Simulation summary

Q: What does r2SCAN+rVV10 give for YSbO2I2 (Cm)?
A: The average volume per atom is 24 Å^3/atom.

Task: estimate the r2SCAN+U result for Fe2BiLiO6 (Fdd2).
Answer: magnetic moment per atom 0.0 μ_B/atom

Task: estimate the HSE06 result for Li2CsCl3 (Immm).
Answer: computed direct band gap 6.74 eV

Task: estimate the r2SCAN+rVV10 result for KIO3 (Cm).
Answer: formation energy per atom -1.1 eV per atom
In the lab, KIO3 (P1) shows a formation enthalpy of -508.4 kJ/mol (298 K).

Q: What does PBEsol give for rocksalt KBr (at 3 GPa)?
A: The ν (Hill average) is 0.344.
Measurements on KBr (rocksalt, Fm-3m) at ambient pressure find a Poisson's ratio of 0.3.

Q: What does r2SCAN give for delafossite AlCuO2 (R-3m)?
A: The electronic part of the relative permittivity at the r²SCAN level is 5.25.
In the lab, it shows an electronic permittivity of 5.1 (single crystal, in the basal plane, fit to refractive-index dispersion from interference fringes).

Q: What does r2SCAN give for ZnNi2Mg3La3 (P-62m)?
A: The calculated density is 5.37 g/cm³, the cohesive energy is 3.31 eV per atom and the D(EF) is 0.674 per eV per atom.

Q: What does r2SCAN+rVV10 give for GaNi3Hf3 (Cmcm)?
A: The current spin polarization P (majority minus minority) is 0.0 %, the r.m.s. velocity on the Fermi surface is 2.76 10⁵ m/s, the lowest Drude plasma frequency in any crystal direction is 2.51 eV, the ρ × λ is 11.8 10⁻¹⁶ Ω m², the (ρλ)_min (best transport axis) is 6.8 10⁻¹⁶ Ω m² and the resistivity–mean free path product along the least favorable axis is 20.3 10⁻¹⁶ Ω m².

Q: What does HSE (33% exact exchange) defect energies with mass action give for zinc-doped CuI containing 15 mol% CuBr, with a dopant concentration of 10^19.5 cm⁻³, grown at 350 °C and anion share 0.66?
A: The log10 of the free hole concentration p in cm⁻³ is 19.50.

Q: What does MACE-MPA-0+D3(BJ) (machine-learned potential) give for a two-dimensional (2D) nanosheet of Sn4S5Se3 (P3m1) (number of layers: 2)?
A: The cleavage energy Ecl is 0.4 J/m^2.

Q: What does r2SCAN+rVV10 give for Sn2CaF6 (P-1)?
A: The calculated density is 4.52 g/cm³, the energy above the convex hull of competing phases is -8 meV atom⁻¹ and the cohesive energy is 4.67 eV per atom.

Task: estimate the PBEsol result for AlNb2C MAX phase (at 2 GPa).
Answer: computed bandgap 0.0 eV
When AlNb2C (MAX phase, P63/mmc) at ambient pressure is measured, the band gap is 0 eV (a metal, no gap).

Task: estimate the r2SCAN result for cristobalite-type BAsO4 (I-4) (+1% biaxial strain in the (001) plane).
Answer: average volume per atom 12 Å^3/atom
In experiments on unstrained BAsO4 (I-4), the volume is 11.26 Å³/atom (diffraction).

Task: estimate the r2SCAN result for Al4P2AsSb (R3m).
Answer: average volume per atom 23 Å^3/atom

Task: estimate the r2SCAN result for Al3NP2 (P3m1) (+1.6% biaxial strain in the (11-20) plane, other dimensions held).
Answer: mean nearest-neighbour (NN) spacing 2.143 Å, distance from nitrogen to the closest atom in its first coordination shell 1.907 Å and first-shell N bond distance (max.) 2.224 Å

Q: What does LDA give for rock-salt SrTe (Fm-3m) (+2.4% biaxial strain in the (110) plane) (remark: doubtful)?
A: The average electron effective mass is 0.30 m_e.

Task: estimate the PBE result for BaCl3 (Pm-3m) (no spin).
Answer: computed bandgap 0.0 eV

Task: estimate the GLLB-SC result for LiNaSe (F-43m).
Answer: computed bandgap 5.1 eV

Task: estimate the PET-MAD-S 1.6 (machine-learned potential) result for AlB2-type YB2 (P6/mmm) (+1.5% biaxial strain in the (10-10) plane, other dimensions held).
Answer: frequency of the lowest Γ-point optical mode (negative values denote imaginary frequencies) 308.9 cm-1

Task: estimate the diffusion Monte Carlo on cohesion (with LDA's fixed nodes) result for Ruddlesden-Popper ZrBa2O4 (I4/mmm).
Answer: cohesive energy E_coh from diffusion quantum Monte Carlo 6.33 eV per atom

Task: estimate the r2SCAN result for NaGeH3 (R3m).
Answer: formation energy per atom -0.1 eV per atom

Task: estimate the r2SCAN result for Nb3AcK2O9 (P4/mmm).
Answer: ρ(300 K) for 8 nm × 8 nm wire from r2SCAN 38.4 uOhm cm

Q: What does r2SCAN give for Cs2PdP2 (Cmcm)?
A: The calculated density is 4.48 g/cm³ and the cohesive energy is 3.11 eV per atom.

Task: estimate the r2SCAN with independent particles and HSE06's gap, where absorption reaches 1 per μm result for BeCaB2O5 (I-4) (gap: HSE06, wavelength: 589, thickness: 500) (remark: by direct transitions alone, 0.86 eV above the indirect gap).
Answer: photon energy at which the absorption coefficient reaches 1 μm⁻¹ 6.72 eV